Calculated properties

compound, symmetry, system, observed, method, remark, result
trigonal Tl₃Al₃P₃SbAs₂, P31m, "neutral As vacancy (V_{As}), 36-atom supercell", -, DFT (PBEsol), -, calculated widest band gap in the vicinity of the Fermi level 0.325 eV; calculated occupied-unoccupied gap 0.000 eV
hexagonal TlPt₂Se₃, P6₃mc, -, -, r2SCAN with spin-orbit coupling, -, valence-band-edge spin splitting calculated with r²SCAN 1 meV; r2SCAN spin splitting at the conduction band minimum 12 meV; valley splitting Δv of the valence band edge at the r²SCAN level 0.000 meV
Ag2HgSI2, Cmc21, -, -, r2SCAN with spin-orbit coupling, -, r2SCAN+SOC band gap 1.66 eV
orthorhombic ordered CrSe₀.₅S₀.₅, C222, -, -, r2SCAN meta-GGA, -, highest magnetic moment on any atom 3.45 Bohr magnetons; magnetic polarization J 1.10 T; E(lowest non-FM order) − E(FM) 4.3 meV per magnetic atom
demicheleite-(I) (bismuth sulfoiodide), -, -, -, "an optimally tuned hybrid (PBE-based, with a spin-orbit correction)", -, "calculated Eg,dir − Eg,fund (OT hybrid functional) 0.02 eV"
tetragonal TiCu₂Al, P4mm, -, -, WC, -, formation energy from the elements -0.2 eV/atom
Li4TiS4, I-42m, -, -, HSE06 hybrid DFT, -, calculated Eg 3.5 eV
rhombohedral Ba₂Cd₁₅Zn₂, R3̄m, -, -, r2SCAN meta-GGA, -, calculated density 7.71 g cm⁻³; E_hull (compound itself excluded from the hull) 57 meV/atom; cohesive energy (E_coh) 1.38 eV/atom; D(EF) 0.38 per eV per atom
Ga2InAs2Sb, I-4m2, -, -, rSCAN, doubtful: it includes the strain energy of another functional's geometry, formation energy from the elements -0.3 eV/atom
TiP-type zirconium monoarsenide, -, +1% (0001) biaxial strain, unstrained ZrAs (P63/mmc): volume = 20.16 Å³/atom (diffraction), r2SCAN meta-GGA, -, volume 21 Å3/atom
hexagonal ScPtBe, P6₃/mmc, -, -, r2SCAN meta-GGA, -, calculated density 8.89 g cm⁻³; cohesive energy (E_coh) 5.39 eV/atom; D(EF) 0.64 per eV per atom
2H β-gallium selenide, -, "isolated sheet, 1 ML", "bulk GaSe (P63/mmc): smallest direct gap = 1.97 eV (powder, diffuse reflectance)", optB86b-vdW, -, calculated lowest direct bandgap 2.094 eV
orthorhombic LiCa₂CoN₂, Pmmm, -, -, r2SCAN meta-GGA, -, calculated density 3.15 g cm⁻³; cohesive energy (E_coh) 4.09 eV/atom
α-yttrium fluorosulfide, -, -, -, r2SCAN meta-GGA, -, bulk modulus K 114 GPa
PtAl2, I4/mmm, -3% biaxial strain in the (001) plane, -, PET-OMat-S (machine-learned potential), -, lowest optical phonon frequency at Γ (imaginary shown as negative) 174.2 cm^-1
ilmenite cadmium metastannate, R3̄, -, -, DFT (PBEsol), -, "lowest optical phonon frequency at Γ (imaginary shown as negative) 104.1 cm^-1; average lattice thermal conductivity at 300 K 7.462 W/m·K; κL (⊥ c, 300 K) 8.233 W/m·K; lattice contribution to the c-axis thermal conductivity at 300 K 5.919 W/m·K; lattice thermal conductivity (κxx + κyy + κzz)/3 at 300 K with one isotope per element 7.561 W/m·K"